Simulation summary

We ran PBEsol + spin-orbit coupling on Ta2MoRh (space group Fm-3m, no. 225) and found that its phonon cutoff energy is 29 meV.
When Ca2Ag3AsO6 (space group C2/m, no. 12) is calculated with r2SCAN, the hole effective mass m_h* at 11° from [001] is 0.93 m₀, the m_h* along b is 1.9 m₀ and the effective mass of holes at 11° to the bc-plane normal is 5.1 m₀.
We ran PBEsol + spin-orbit coupling on rocksalt YSb (space group Fm-3m, no. 225) and found that its Eliashberg coupling constant λ is 0.11, its relative contribution of the three lowest phonon branches to λ is 34 %, its superconducting T_c is 0.00 K, its anisotropic T_c is 0.00 K, its Sommerfeld constant γ including the electron-phonon factor (1 + λ) is 0.79 mJ/(K² mol of formula units) and its spin-summed density of states at the Fermi energy is 0.15 per eV per atom.
When Ca2Sb (space group I4/mmm, no. 139) is calculated with r2SCAN+rVV10, the atomic volume is 31.2 Å³/atom. When Ca2Sb (I4mm) is measured, the volume is 30.04 Å³/atom (diffraction).